Computed values

compound & space group & system & functional & result & measured \\
\hline
Au$_{4}$In$_{3}$Sn$_{3}$ & P3m1 & - & r2SCAN & energy above the convex hull 10 meV/atom; cohesive energy of the solid 3.27 eV per atom; density of states at the Fermi level 0.33 per eV per atom; unrenormalized Sommerfeld coefficient γ$_{0}$ 7.7 mJ/(mol K²); ρ$_{calc}$ 10.47 g/cm^3; formation energy E$_{f}$ calculated with spin–orbit coupling (SOC) -0.212 eV per atom & - \\
Mn$_{2}$Pd$_{3}$Au$_{2}$ & C2/m & - & r2SCAN & energy above the convex hull 54 meV/atom; cohesive energy of the solid 4.03 eV per atom; density of states at the Fermi level 0.38 per eV per atom; unrenormalized Sommerfeld coefficient γ$_{0}$ 6.30 mJ/(mol K²); ρ$_{calc}$ 12.47 g/cm^3; formation energy E$_{f}$ calculated with spin–orbit coupling (SOC) -0.378 eV per atom & - \\
NaGe2N3 & Cmc21 & - & r2SCAN, quasi-harmonic to first order, at constant pressure, with the electrons' part, if any & constant-pressure heat capacity C$_{p}$ at 300 K computed with the r2SCAN functional 107.4 J/(mol K) & - \\
V$_{3}$W$_{3}$Al$_{2}$ & R32 & - & r2SCAN & cohesive energy of the solid 5.81 eV per atom; density of states at the Fermi level 0.81 per eV per atom; unrenormalized Sommerfeld coefficient γ$_{0}$ 15.36 mJ/(mol K²); ρ$_{calc}$ 10.88 g/cm^3; formation energy E$_{f}$ calculated with spin–orbit coupling (SOC) -0.165 eV per atom & - \\
Ta$_{2}$Ag$_{9}$Ni & I4/mmm & I4/mmm-ordered, unlike-pair fraction 67% & PBEsol+DMFT & γ 37.54 mJ/(mol K²) & - \\
SrLa$_{2}$O$_{4}$ & Fd$\bar{3}$m & - & first-order quasi-harmonic phonons in HSE06 (with r2SCAN's k-mesh correction) & average linear thermal expansion coefficient at 300 K (HSE06) 7.8 ×10⁻⁶ K⁻¹; mean linear thermal expansion coefficient from 300 to 1000 K calculated with HSE06 8.6 ×10⁻⁶ K⁻¹; mode-averaged Gruneisen parameter ⟨γ⟩ from HSE06 at T = 300 K 1.18; isochoric temperature derivative of pressure at 300 K from the HSE06 hybrid functional 2.18 MPa/K; Reuss bulk modulus B$_{R}$ at 300 K (HSE06) 92.4 GPa; specific heat at constant pressure at 300 K calculated with HSE06 154.7 J/(mol K) & - \\
Sr$_{2}$Mg$_{16}$Ag & R3m & - & r2SCAN & energy above the convex hull 26 meV/atom; cohesive energy of the solid 1.83 eV per atom; density of states at the Fermi level 0.47 per eV per atom; unrenormalized Sommerfeld coefficient γ$_{0}$ 20.9 mJ/(mol K²); ρ$_{calc}$ 2.33 g/cm^3 & - \\
LaNiSb & F$\bar{4}$3m & - & r2SCAN & minimum optical phonon frequency ω$_{min}$ at the Γ point (imaginary modes negative) 104.0 cm⁻¹; average linear thermal expansion coefficient at 300 K 14.64 ×10⁻⁶ K⁻¹; Grüneisen parameter at 300 K 2.203; C$_{p}$(300 K) 74.94 J/(mol K); third-law entropy at 298.15 K 124.08 J/(mol K) & - \\
monoclinic Cu$_{6}$Sn$_{5}$ & - & - & r2SCAN & energy above the convex hull 19 meV/atom; cohesive energy of the solid 3.59 eV per atom; density of states at the Fermi level 0.30 per eV per atom; unrenormalized Sommerfeld coefficient γ$_{0}$ 7.9 mJ/(mol K²); ρ$_{calc}$ 8.33 g/cm^3; formation energy E$_{f}$ calculated with spin–orbit coupling (SOC) 0.022 eV per atom & formation enthalpy -77.4 kJ/mol (η', 298 K); Cu6Sn5 (phase not stated): density 8.27 g/cm³ \\
HoPO4 & I41/amd & - & r2SCAN & C$_{V}$ at 50 K 13.2 J/(mol K); C$_{V}$ at 100 K 40.2 J/(mol K); C$_{V}$ at 200 K 76.8 J/(mol K); C$_{V}$ at 298 K 99.0 J/(mol K); C$_{V}$ at 600 K 129.6 J/(mol K); C$_{V}$ at 1000 K 141.6 J/(mol K) & heat capacity 102.1 J/(mol K) (298.15 K, fit to adiabatic and scanning calorimetry) \\
Y$_{2}$Pt$_{3}$AgSi$_{4}$ & P$\bar{4}$m2 & - & r2SCAN & energy above the convex hull 17 meV/atom; cohesive energy of the solid 5.67 eV per atom; density of states at the Fermi level 0.35 per eV per atom; unrenormalized Sommerfeld coefficient γ$_{0}$ 8.3 mJ/(mol K²); ρ$_{calc}$ 9.36 g/cm^3; formation energy E$_{f}$ calculated with spin–orbit coupling (SOC) -0.984 eV per atom & - \\
CuPtSe$_{2}$ & P2$_{1}$/m & - & PET-MAD, harmonic, on a structure that the potential relaxed and DFT didn't & ω$_{upper}$/ω$_{lower}$ of the lowest phonon gap (MLIP, 1 if none) 1; ZPE (MLIP) 29.0 meV/atom; S$_{vib}$ (298 K, MLIP) 140.4 J/(mol K) & - \\
LaRh$_{2}$GeN & Cmcm & - & r2SCAN & energy above the convex hull 74 meV/atom; cohesive energy of the solid 5.54 eV per atom; density of states at the Fermi level 0.71 per eV per atom; unrenormalized Sommerfeld coefficient γ$_{0}$ 8.35 mJ/(mol K²); ρ$_{calc}$ 8.82 g/cm^3 & - \\
TaPdAl & I4mm & - & r2SCAN & energy above the convex hull 64 meV/atom; cohesive energy of the solid 5.77 eV per atom; density of states at the Fermi level 0.35 per eV per atom; unrenormalized Sommerfeld coefficient γ$_{0}$ 2.52 mJ/(mol K²); ρ$_{calc}$ 11.29 g/cm^3; formation energy E$_{f}$ calculated with spin–orbit coupling (SOC) -0.553 eV per atom & - \\
ScUS$_{3}$ & Cmcm & - & r2SCAN & C$_{V}$ at 50 K 27.5 J/(mol K); C$_{V}$ at 100 K 66.5 J/(mol K); C$_{V}$ at 200 K 103.0 J/(mol K); C$_{V}$ at 298 K 114.0 J/(mol K); C$_{V}$ at 600 K 122.0 J/(mol K); C$_{V}$ at 1000 K 123.5 J/(mol K) & - \\
LaPaN2Te & I4mm & - & r2SCAN & C$_{V}$ at 50 K 36.0 J/(mol K); C$_{V}$ at 100 K 64.0 J/(mol K); C$_{V}$ at 200 K 93.0 J/(mol K); C$_{V}$ at 298 K 106.5 J/(mol K); C$_{V}$ at 600 K 119.5 J/(mol K); C$_{V}$ at 1000 K 122.5 J/(mol K) & - \\
Ti$_{2}$VMoTe$_{8}$ & Pmm2 & - & PBEsol+DMFT & γ 21.06 mJ/(mol K²) & - \\
YAgGa2 & Pnma & - & r2SCAN & energy above the convex hull 20 meV/atom; cohesive energy of the solid 3.73 eV per atom; density of states at the Fermi level 0.09 per eV per atom; unrenormalized Sommerfeld coefficient γ$_{0}$ 0.88 mJ/(mol K²); ρ$_{calc}$ 7.31 g/cm^3 & - \\
PtCu$_{2}$Ni$_{4}$ & P$\bar{1}$ & - & PBEsol+DMFT & γ 71.82 mJ/(mol K²) & - \\
Sc$_{12}$Co$_{6}$Ge & Im$\bar{3}$ & - & r2SCAN & energy above the convex hull 63 meV/atom; cohesive energy of the solid 4.49 eV per atom; density of states at the Fermi level 0.41 per eV per atom; unrenormalized Sommerfeld coefficient γ$_{0}$ 18.4 mJ/(mol K²); ρ$_{calc}$ 4.53 g/cm^3 & - \\
Pt$_{2}$Co$_{3}$Ni$_{2}$Al$_{7}$ & P2/m & +3% [010]/[100] shear strain & PBEsol+DMFT & γ 31.37 mJ/(mol K²) & - \\
Sr$_{2}$SnO$_{4}$ & Pbam & - & a learned potential, harmonic, on a structure that the potential relaxed and DFT didn't & ω$_{upper}$/ω$_{lower}$ of the lowest phonon gap (MLIP, 1 if none) 1; ZPE (MLIP) 56.6 meV/atom; S$_{vib}$ (298 K, MLIP) 152.6 J/(mol K) & - \\
W$_{7}$Mo & Im$\bar{3}$m & - & r2SCAN & phonon contribution to the entropy (T = 50 K) 15.2 J/(mol K); phonon contribution to the entropy (T = 100 K) 74.4 J/(mol K); phonon contribution to the entropy (T = 200 K) 181.6 J/(mol K); phonon contribution to the entropy (T = 298 K) 254.4 J/(mol K); phonon contribution to the entropy (T = 600 K) 389.6 J/(mol K); phonon contribution to the entropy (T = 1000 K) 491.2 J/(mol K) & - \\
Ti$_{2}$Rh & I4/mmm & - & r2SCAN & energy above the convex hull 0.0 meV/atom; cohesive energy of the solid 5.60 eV per atom; density of states at the Fermi level 0.40 per eV per atom; unrenormalized Sommerfeld coefficient γ$_{0}$ 2.82 mJ/(mol K²); ρ$_{calc}$ 7.23 g/cm^3 & Ti2Rh (phase not stated): Sommerfeld coefficient 4.74 mJ/(mol K²) (low-temperature specific heat), density 6.76 g/cm³ \\